Simulation summary

With r2SCAN meta-GGA, we obtain for Ga2GeS [I-42d] a net magnetization of 0.00 μB per atom.
With r2SCAN meta-GGA, we obtain for TiMnCoSi [F-43m] (at 300 K) a cubic-to-harmonic force ratio in percent at classical thermal displacements of 9, a percentage contribution of four-phonon processes to the scattering of heat-carrying phonons of 8 and an off-diagonal contribution to lattice thermal conductivity in percent of 0.00.
With r2SCAN meta-GGA, we obtain for CaAu6Zn [P4/mmm] a mean atomic volume of 20.1 A^3/atom.
With r2SCAN meta-GGA, we obtain for the (11$\bar{2}$1) face of hexagonal Pt$_{5}$Ba [P6/mmm] a WF of 4.22 eV.
Calculations on monoclinic ZnCaBaCs$_{2}$Se$_{4}$ [Cm] with r2SCAN meta-GGA yield an average nearest-neighbor distance around Zn (CN = 4) of 2.613 Å and an average nearest-neighbor distance around Ca (CN = 4) of 2.776 Å.
With HSE06+SOC, we obtain for holes in the valence band of rosenhahnite (Ca$_{3}$Si$_{3}$O$_{10}$H$_{2}$) (remark: The holes are so heavy that they may hop rather than move in bands, which the calculation assumes) a Seebeck coefficient at 300 K and a carrier concentration of 1e+18 cm⁻³ of 678 μV/K, a Seebeck coefficient at 300 K and a carrier concentration of 1e+19 cm⁻³ of 480 μV/K, a Seebeck coefficient at 300 K and a carrier concentration of 1e+20 cm⁻³ of 281 μV/K and a Seebeck coefficient at 300 K and a carrier concentration of 1e+21 cm⁻³ of 82 μV/K.
With HSE06 hybrid DFT, we obtain for Y15CoSe16S16 [P1] a theoretical band gap of 0.45 eV.
Calculations on a thin (001)-oriented layer of InAgSr$_{3}$ (thickness ≈ 11 Å, indexed as {110} in the underlying tetragonal cell) with vdW-DF-C09 yield a WF of 1.97 eV.
Calculations on L12 Pt$_{3}$Mn [Pm$\bar{3}$m] with SevenNet-l3i5 (machine-learned potential) yield a Voigt–Reuss–Hill shear modulus of 83.71 GPa, an E$_{VRH}$ of 222.6 GPa, a C$_{11}$ of 293.2 GPa, a C$_{12}$ of 180.0 GPa, a C$_{44}$ of 108.8 GPa and a Hill-averaged Poisson ratio of 0.330.
With r²SCAN+rVV10, we obtain for Ti$_{2}$C (100) [Fd$\bar{3}$m] on LaSeF (10$\bar{1}$0) [P6$_{3}$/mmc] a d$_{min}$ (film–substrate) of 2.05 Å and an interfacial dipole of 1.24 eV.
With r²SCAN+rVV10, we obtain for Ba2Bi2O2Te3 [C2/m] a b-axis electron effective mass of 0.12 m_e, a conduction-band effective mass 14° off the bc-plane normal of 1.5 m_e and an electron mass 14° off the c-axis of 5.1 m_e.
With r²SCAN+rVV10, we obtain for monoclinic CsNCl [P2$_{1}$/c] an E$_{hull}$ of 79 meV/atom, a crystal binding energy relative to isolated atoms of 3.79 eV/atom and a mass per unit volume of 2.63 g/cm3.
With r2SCAN meta-GGA, we obtain for Ir2MoIn [P4/mmm] a reflectivity for light of wavelength 450 nm of 51 %, a reflectivity for light of wavelength 550 nm of 59 %, a reflectivity for light of wavelength 633 nm of 59 % and a reflectivity for light of wavelength 650 nm of 60 %.
With r²SCAN+rVV10, we obtain for the Na (110)/WC-terminated W$_{2}$C (110) interface an ideal work of separation of 1.58 J m-2, a work of adhesion W$_{ad}$ (at most 2γ_metal) of 0.53 J m-2, a wetting angle of 0 degrees and an interlayer distance at the interface of 1.69 Å.
Calculations on monoclinic CuLa$_{2}$Te$_{4}$ [P2$_{1}$] with r²SCAN+rVV10 yield a 5d-projected local density of states at the Fermi level per eV per lanthanum atom of 0.037, a 4f-projected local density of states at the Fermi level per eV per lanthanum atom of 0.027, a 3d-projected local density of states at the Fermi level per eV per copper atom of 0.010, a 5s-projected local density of states at the Fermi level per eV per tellurium atom of 0.003 and a 5p-projected local density of states at the Fermi level per eV per tellurium atom of 0.083.
Calculations on orthorhombic SmV$_{2}$O$_{9}$I [Pbcm] with r2SCAN meta-GGA yield an electron effective mass along the c axis of 1.8 m_e and a conduction-band effective mass along a of 34 m_e.
With HSE06 hybrid DFT, we obtain for hexagonal Au$_{3}$Pd$_{2}$La [P6/mmm] a theoretical band gap of 0.00 eV.
With r2SCAN meta-GGA, we obtain for LaNiRhB2C [I-4m2, tetragonal] a La 5d PDOS per atom integrated over occupied states of 1.9, an occupied La 5d band center relative to the Fermi level of -3.57 eV, a La 4f PDOS per atom integrated over occupied states of 0.2, an occupied La 4f band center relative to the Fermi level of -2.24 eV, a Ni 3d PDOS per atom integrated over occupied states of 8.8 and an occupied Ni 3d band center relative to the Fermi level of -2.04 eV.
Calculations on MnNiGa2 [P4/mmm] with r2SCAN meta-GGA yield an average interband ε₂ between 800 and 2500 nm of 20.
With r²SCAN+SOC, we obtain for holes in the valence band of tetragonal GaInCuAgTe$_{4}$ [I$\bar{4}$] (remark: The undoped crystal's own electrons and holes change the coefficient by 10 μV/K or more up to 10¹⁸ per cm³ at 600 K and up to 10¹⁹ at 900 K, and the second set's often at heavier doping and lower temperature too. Those values, of which some even have their sign reversed, hang on the gap, and on giving electrons and holes the same relaxation time. r2SCAN usually makes a gap too narrow. HSE06 gives these bands a gap of 0.90 eV) a Seebeck coefficient at 300 K and a carrier concentration of 1e+18 cm⁻³ of 420 μV/K, a Seebeck coefficient at 300 K and a carrier concentration of 1e+19 cm⁻³ of 238 μV/K, a Seebeck coefficient at 300 K and a carrier concentration of 1e+20 cm⁻³ of 96 μV/K and a Seebeck coefficient at 300 K and a carrier concentration of 1e+21 cm⁻³ of 32 μV/K.
Calculations on cubic TiAg$_{3}$KS$_{4}$ [P$\bar{4}$3m] with r²SCAN+rVV10 yield an E$_{hull}$ of 9 meV/atom, a crystal binding energy relative to isolated atoms of 3.92 eV/atom and a mass per unit volume of 3.91 g/cm3.
Calculations on tetragonal SnIn$_{2}$ZnP$_{4}$ [I$\bar{4}$2m] with r²SCAN+SOC yield a thermopower S (undoped, a direction, 600 K) of -560 μV/K, a thermopower S (undoped, a direction, 900 K) of -332 μV/K, a c-axis Seebeck coefficient α$_{c}$ (undoped, T = 600 K) of -539 μV/K and a c-axis Seebeck coefficient α$_{c}$ (undoped, T = 900 K) of -292 μV/K.
With HSE06 hybrid DFT, we obtain for trigonal ZrGa$_{5}$Y$_{3}$O$_{14}$ [P321] an optical dielectric constant of 3.62, an index of refraction of 1.90, a linear birefringence of 0.054, a reflectance in the transparent region below the gap of 0.097 and an electronic polarizability volume of 31.6 Å³ per formula unit.
With r2SCAN meta-GGA, we obtain for Fe4Ni5Pt3 [P-1] an avg. Bader vol. (Fe) of 10.4 Å^3, an avg. Bader vol. (Ni) of 11.1 Å^3 and an avg. Bader vol. (Pt) of 17.4 Å^3.
With HSE06 hybrid DFT, we obtain for Li2Cu2PoO6 [C2/m] a theoretical band gap of 2.25 eV.
In the lab, unstrained NiO (R-3m) shows a band gap of 3.5 eV (4 K, optical reflectivity). With DD-PBE0, we obtain for NiO [R-3m] (-1.5% uniaxial strain along [11-20]) a theoretical band gap of 1.63 eV.
With r2SCAN meta-GGA, we obtain for tetragonal Sn$_{6}$Pd$_{4}$Sr [I$\bar{4}$2m] a 4d-projected local density of states at the Fermi level per eV per strontium atom of 0.31, a 4d-projected local density of states at the Fermi level per eV per palladium atom of 0.28, a 5s-projected local density of states at the Fermi level per eV per tin atom of 0.13 and a 5p-projected local density of states at the Fermi level per eV per tin atom of 0.42.
Calculations on monoclinic AlSc$_{2}$Y$_{3}$N$_{6}$ [C2/m] with DFT (PBEsol) yield an enthalpy of formation of -1.68 eV/atom.
With r2SCAN meta-GGA, we obtain for tetragonal Al$_{4}$AuNi$_{5}$ [P4/mmm] a maximum ρλ over the transport axes of 10.0 ×10⁻¹⁶ Ω m².
Calculations on tetragonal Zn$_{2}$La$_{4}$SrBaO$_{10}$ [I422] with r²SCAN+D3(BJ)-ATM yield a static k value of 42.3.
Calculations on cubic GaZn$_{3}$Sc$_{4}$ [Im$\bar{3}$m] with r2SCAN meta-GGA yield an ω$_{p}$,mid/ω$_{p}$,max (principal values) of 1, a flat-surface solar absorptance of 48 %, a visible light transmission (VLT) at 10 nm film thickness of 25 %, a localized surface plasmon resonance quality factor −ε$_{1}$/ε$_{2}$ at 633 nm of 0.00, a reflectivity at 633 nm of 54 % and a difference in %R between polarizations (λ = 633 nm) of 0 points.
Calculations on GaAlN2 [P63mc] with rev-vdW-DF2 yield a mean atomic volume of 10.7 A^3/atom.